First-principles data

r2SCAN+rVV10 run on Mn3Po2Te in Pmmn finished: maximum local magnetic moment = 4.22 μB, magnetic polarization J = 0.00 T, ferromagnetic stabilization energy relative to the lowest competing magnetic order = -321 meV per magnetic atom
DFT-r2SCAN run on Mg4Sc2C in R-3m, #166 (remark: the magnetic order is undecided) finished: maximum local magnetic moment = 0.11 μB, magnetic polarization J = 0.06 T, magnitude of the spin polarization at the Fermi level = 7 %
DFT-r2SCAN run on Fe4PS7 in R3 (remark: the magnetic order is undecided) finished: maximum local magnetic moment = 1.22 μB, magnetic polarization J = 0.07 T, ferromagnetic stabilization energy relative to the lowest competing magnetic order = 1 meV per magnetic atom
r2SCAN+U run on CoBa2O4 in P2_1/c, #14 finished: maximum local magnetic moment = 2.94 μB, magnetic polarization J = 0.00 T, ferromagnetic stabilization energy relative to the lowest competing magnetic order = -9 meV per magnetic atom; vs observed: ordered moment 2.69 μB (monoclinic, single crystal, for Co, 5 K, single-crystal neutron diffraction)
r2SCAN+U run on CuCo2O4 in P21/c finished: maximum local magnetic moment = 0.62 μB, magnetic polarization J = 0.00 T, ferromagnetic stabilization energy relative to the lowest competing magnetic order = -35 meV per magnetic atom
DFT-r2SCAN run on ScCl in R-3m, #166 (remark: the magnetic order is undecided) finished: maximum local magnetic moment = 0.39 μB, magnetic polarization J = 0.21 T, magnitude of the spin polarization at the Fermi level = 75 %, ferromagnetic stabilization energy relative to the lowest competing magnetic order = 0.0 meV per magnetic atom
r2SCANh run on Ni4TiGeO8 in F-43m finished: maximum local magnetic moment = 1.69 μB, magnetic polarization J = 0.00 T, ferromagnetic stabilization energy relative to the lowest competing magnetic order = -1 meV per magnetic atom
DFT-r2SCAN run on V2Dy2O7 in Fd-3m, #227 (remark: 4f moments left out) finished: maximum local magnetic moment = 0.84 μB, magnetic polarization J = 0.19 T, magnitude of the spin polarization at the Fermi level = 100 %, ferromagnetic stabilization energy relative to the lowest competing magnetic order = 10 meV per magnetic atom
DFT-r2SCAN run on Ga2Co3Mn3 in Pmmm, #47 (remark: the magnetic order is undecided) finished: maximum local magnetic moment = 3.58 μB, magnetic polarization J = 1.75 T, magnitude of the spin polarization at the Fermi level = 22 %, ferromagnetic stabilization energy relative to the lowest competing magnetic order = 2 meV per magnetic atom
r2SCAN+rVV10 run on TcW18S35 in P3m1, #156 (remark: the magnetic order is undecided) finished: maximum local magnetic moment = 2.57 μB, magnetic polarization J = 0.04 T, ferromagnetic stabilization energy relative to the lowest competing magnetic order = 0.0 meV per magnetic atom
r2SCAN+U run on PdCoMgO3 in C2/m, #12 finished: maximum local magnetic moment = 2.56 μB, magnetic polarization J = 0.00 T, magnitude of the spin polarization at the Fermi level = 0.00 %, ferromagnetic stabilization energy relative to the lowest competing magnetic order = -62 meV per magnetic atom
DFT-r2SCAN run on Cr3La in C2/m, #12 finished: maximum local magnetic moment = 3.66 μB, magnetic polarization J = 0.00 T, magnitude of the spin polarization at the Fermi level = 0.00 %, ferromagnetic stabilization energy relative to the lowest competing magnetic order = -588 meV per magnetic atom
DFT-r2SCAN run on Hg2MnHf2 in I4/mmm, #139 finished: maximum local magnetic moment = 2.57 μB, magnetic polarization J = 0.00 T, magnitude of the spin polarization at the Fermi level = 0.00 %
DFT-r2SCAN run on GaFeGe in Fddd, #70 finished: maximum local magnetic moment = 2.09 μB, magnetic polarization J = 0.52 T, magnitude of the spin polarization at the Fermi level = 18 %, ferromagnetic stabilization energy relative to the lowest competing magnetic order = 8 meV per magnetic atom
r2SCAN+U run on Ti3SiO6 in P1, #1 finished: maximum local magnetic moment = 1.09 μB, magnetic polarization J = 0.03 T
r2SCAN+U run on CaNb4VO12 in P1 finished: maximum local magnetic moment = 2.12 μB, magnetic polarization J = 0.00 T, ferromagnetic stabilization energy relative to the lowest competing magnetic order = -4 meV per magnetic atom